Laboratory data

LiCrTe2 (P-3m1, Z = 1, 4 K, time-of-flight neutron powder diffraction) | experimental | conventional cell volume 89.32 Å³
V2ZnO6 (C2, Z = 2, diffraction) | experimental | conventional cell volume 199.3 Å³
ZrSe2 (1T trigonal, P-3m1, Z = 1, powder X-ray diffraction refinement) | experimental | conventional cell volume 75.47 Å³
Gd4Si2S3O7 (I41/amd, Z = 8, diffraction) | experimental | conventional cell volume 1911 Å³
RbFe2F6 (Pnma, Z = 4, 296 K, diffraction) | experimental | conventional cell volume 532 Å³
SeOF2 (Pca21, Z = 4, diffraction) | experimental | conventional cell volume 263 Å³
V3Pt (Pm-3m, Z = 1, diffraction) | experimental | conventional cell volume 60.14 Å³
Sr2FeMoO6 (tetragonal double perovskite, I4/m, Z = 2) | experimental | conventional cell volume 245.1 Å³
EuIn4Cu (Cmcm, Z = 4, diffraction) | experimental | conventional cell volume 561 Å³
C12H14Cl4N4O2Pt (P-1, 37 atoms per cell, 173 K, diffraction) | experimental | conventional cell volume 416.2 Å³
Fe2VO4 (spinel, Fd-3m, Z = 8) | experimental | conventional cell volume 595.9 Å³
Tm2Ni21B6 (Fm-3m, 116 atoms per cell, diffraction) | experimental | conventional cell volume 1202 Å³